Task: estimate the PBEsol result for MgTe (F-43m).
Answer: VRH Poisson's ratio 0.355, polycrystalline longitudinal sound velocity 3.708 km/s, polycrystalline transverse sound velocity 1.756 km/s and Debye temperature derived from elastic moduli 182.7 K

Task: estimate the PBE result for B1 SrO.
Answer: VRH Poisson's ratio 0.232, polycrystalline longitudinal sound velocity 5.687 km/s, polycrystalline transverse sound velocity 3.359 km/s and Debye temperature derived from elastic moduli 426.6 K
In the lab, SrO (Fm-3m) shows a Poisson's ratio of 0.21 (cubic, polycrystal, 293 K), a longitudinal speed of sound of 5.771 km/s (rock salt, single crystal, 298 K, Hill average from single-crystal constants, ultrasonic pulse), a transverse speed of sound of 3.49 km/s (240 K, Hill average of single-crystal elastic constants) and a Debye temperature of 438.5 K (rock salt, 296 K, from elastic constants, Hill average of single-crystal elastic constants, ultrasonic pulse).

Task: estimate the PBEsol result for zinc-blende CdS (F-43m) (-1.2% biaxial strain in the (001) plane).
Answer: VRH Poisson's ratio 0.375, polycrystalline longitudinal sound velocity 4.203 km/s, polycrystalline transverse sound velocity 1.878 km/s and Debye temperature derived from elastic moduli 216.7 K
In experiments on unstrained CdS (P63mc), the Poisson's ratio is 0.38, the longitudinal speed of sound is 4.5 km/s (300 K) and the Debye temperature is 216 K (calorimetric, low-temperature limit, T = 0; Mn impurity present). In experiments on unstrained CdS (wurtzite, P63mc), the transverse speed of sound is 1.84 km/s.

Q: What does PBEsol give for zinc-blende GaAs (F-43m)?
A: The VRH Poisson's ratio is 0.242, the Vickers hardness H_V from an empirical formula is 6.530 GPa, the polycrystalline longitudinal sound velocity is 4.902 km/s, the polycrystalline transverse sound velocity is 2.858 km/s and the Debye temperature derived from elastic moduli is 333.4 K.
Experimentally, it has a Poisson's ratio of 0.29 (sphalerite), a microindentation hardness of 721 kgf/mm², or 7.07 GPa, a longitudinal speed of sound of 5.15 km/s (acoustic velocity for backward Brillouin scattering), a transverse speed of sound of 3.35 km/s (single crystal, 300 K, piezoelectrically active shear mode) and a Debye temperature of 344 K (cubic).

Task: estimate the PBE result for L12 ZrAl3.
Answer: VRH Poisson's ratio 0.238, polycrystalline longitudinal sound velocity 6.804 km/s, polycrystalline transverse sound velocity 3.990 km/s and Debye temperature derived from elastic moduli 509.4 K
As measured, ZrAl3 (I4/mmm) has a Poisson's ratio of 0.19 (single crystal) and a Debye temperature of 575 K (from elastic constants, from measured room-temperature elastic constants).

Q: What does PBEsol give for C15 CaPd2?
A: The VRH Poisson's ratio is 0.323, the polycrystalline longitudinal sound velocity is 4.686 km/s, the polycrystalline transverse sound velocity is 2.394 km/s and the Debye temperature derived from elastic moduli is 302.8 K.

Q: What does PBEsol give for Cs2AgBiBr6 double perovskite?
A: The VRH Poisson's ratio is 0.340, the polycrystalline longitudinal sound velocity is 2.806 km/s, the polycrystalline transverse sound velocity is 1.380 km/s and the Debye temperature derived from elastic moduli is 141.0 K.

Q: What does PW91 give for Ca3GeN (Pm-3m)?
A: The VRH Poisson's ratio is 0.220, the polycrystalline longitudinal sound velocity is 5.983 km/s, the polycrystalline transverse sound velocity is 3.586 km/s and the Debye temperature derived from elastic moduli is 419.3 K.

Task: estimate the PBEsol result for cristobalite-type BPO4 (+2% (100) biaxial strain).
Answer: VRH Poisson's ratio 0.076, polycrystalline longitudinal sound velocity 7.000 km/s, polycrystalline transverse sound velocity 4.741 km/s and Debye temperature derived from elastic moduli 690.6 K

Task: estimate the PBEsol result for Na2Te (Fm-3m).
Answer: VRH Poisson's ratio 0.258, polycrystalline longitudinal sound velocity 3.439 km/s, polycrystalline transverse sound velocity 1.963 km/s and Debye temperature derived from elastic moduli 205.3 K

Q: What does PBEsol give for K2Pt (Fm-3m)?
A: The VRH Poisson's ratio is 0.298, the polycrystalline longitudinal sound velocity is 2.513 km/s, the polycrystalline transverse sound velocity is 1.347 km/s and the Debye temperature derived from elastic moduli is 137.0 K.

Task: estimate the PBEsol result for zinc-blende SiC (+3% (110) biaxial strain).
Answer: VRH Poisson's ratio 0.131, polycrystalline longitudinal sound velocity 11.63 km/s, polycrystalline transverse sound velocity 7.577 km/s and Debye temperature derived from elastic moduli 1116 K
In experiments on unstrained SiC (3C, F-43m), the Debye temperature is 1200 K (300 K). In experiments on unstrained SiC (cubic, F-43m), the longitudinal speed of sound is 11.2 km/s. In experiments on unstrained SiC (phase not stated), the transverse speed of sound is 7485 m/s (ceramic). In experiments on unstrained SiC (β, F-43m), the Poisson's ratio is 0.21 (ceramic).